First-principles data

compound; space group; system; experiment; functional; remark; result
non-crystalline Ni–Ti–Zr (54 at.% Ni, 27 at.% Ti and 19 at.% Zr); -; -; -; r2SCAN; "a learned potential made the glass; this method failed its lab check"; "thermal conductivity (electronic + lattice) at 300 K 4.70 W/m-K; κ_e at 300 K 3.98 W/m-K; vibrational contribution to the thermal conductivity at 300 K 0.72 W/m-K"
orthorhombic Al2Ca5Si2N8; Pbcn, orthorhombic; -; -; r2SCAN; -; "B/G 1.67; longitudinal speed of sound 8.78 km/s; speed of sound (transverse waves) 5.06 km/s; mean sound velocity v_m 5.62 km/s; T_D 714 K; amorphous limit of the lattice thermal conductivity 1.9 W/m-K"
orthorhombic MnTe; Cmc21, orthorhombic; -; MnTe (P63/mmc): volume = 25.70 Å³/atom (300 K, diffraction); SevenNet-0 (machine-learned potential); doubtful; volume per atom 32.4 A^3/atom
monoclinic In2CdSe2S2; C2, monoclinic; -; -; r2SCAN+rVV10; -; "density of states effective mass for electrons 0.18 m0; conduction band effective density of states N_c at 300 K 1.9e+18 per cm³; energy offset of the second conduction band from the first 1.67 eV; effective hole mass 0.72 m0; m_h* (DOS) 1.2 m0; effective density of states at the valence band edge at 300 K 3.1e+19 per cm³"
Hf2N2S(01-11)/ThCl4(101); -; -; -; r2SCAN+rVV10 with HSE06 band edges; -; "VBO (Hf2N2S − ThCl4) 2.59 eV; CBO (Hf2N2S − ThCl4) -0.736 eV"
orthorhombic TiMgAs2O8; Cmmm, orthorhombic; temperature: 300, grain: 20; -; Boltzmann equation in PET-MAD, on a structure that the potential relaxed and DFT didn't; -; "average κ_L at 300 K (MLIP, BTE) 19.16 W/m-K; highest principal lattice thermal conductivity at 300 K from the Peierls–Boltzmann equation with a machine-learned force field 24.22 W/m-K; lowest principal lattice thermal conductivity (LTC) at 300 K from a phonon BTE calculation with a machine learning potential (MLP) 11.71 W/m-K; lattice thermal conductivity anisotropy ratio κ_max/κ_min at 300 K (BTE, machine-learned potential) 2.07; isotropic average of κ_l at 300 K in the absence of isotopic disorder (MLFF-based Boltzmann transport calculation) 19.30 W/m-K; average phonon linewidth-to-frequency ratio at 300 K from the Boltzmann transport equation with a machine-learned interatomic potential 1.35 %"
NZP-type CsHf2P3O12; -; -; -; r2SCAN; -; "electron mass m* in the basal (ab) plane 2.7 m0; effective electron mass in the c direction 3.5 m0"
Pd2Ag9Au; P-1; -; -; r2SCAN; -; "palladium 4d occupation number per atom 9.5; Pd 4d-band center vs. E_F (occupied states) -2.15 eV; silver 4d occupation number per atom 9.9; Ag 4d-band center vs. E_F (occupied states) -4.68 eV; gold 5d occupation number per atom 9.8; Au 5d-band center vs. E_F (occupied states) -4.34 eV"
orthorhombic Al3CuNiCo; Pmma, orthorhombic; SL with (m, n) = (2, 2); -; PBEsol; -; average distance between Co and its 8 nearest neighbours 2.469 Å
Fm-3m Ag(111) on Cmcm BaPdS2(010), fit 3; -; -; -; r2SCAN+rVV10; -; "minimum atom–atom distance between film and substrate 2.62 Å; interface dipole 1.31 eV"
CsLiTe; P-6m2; -; -; PBEsol; -; conduction-band effective mass 0.28 m0
SrRh2O6; P-31m; -; -; r2SCAN; -; "B/G 2.52; longitudinal speed of sound 5.48 km/s; speed of sound (transverse waves) 2.79 km/s; mean sound velocity v_m 3.13 km/s; T_D 389 K; amorphous limit of the lattice thermal conductivity 1.1 W/m-K"
trigonal Mn3Fe7; P3m1, trigonal; under +4.5% shear between [0001] and [11-20]; -; r2SCAN; -; "density of states within about 0.2 eV of the Fermi energy 1.206 states/eV per atom; ΔE vs. the undeformed cell 10.63 meV/atom; τ 7.379 GPa"
rhombohedral ordered Cd0.75Hg0.25S; R3m, rhombohedral; biaxially strained by +3% in the (11-20) plane; -; MN15; -; "R(589 nm) 16.23 %; optical constant n at 589 nm 2.350; k at 589 nm 0.000; optical constant n at 193 nm 2.348; k at 193 nm 0.855"
tetragonal AuBaSeF; P4/nmm, tetragonal; keeping the BaAgSeF lattice; -; HSE06; -; calculated electronic band gap 1.41 eV
monoclinic MnCsCl4; C2/m, monoclinic; -; -; r2SCAN+U+rVV10; -; ΔE_f -1.60 eV/atom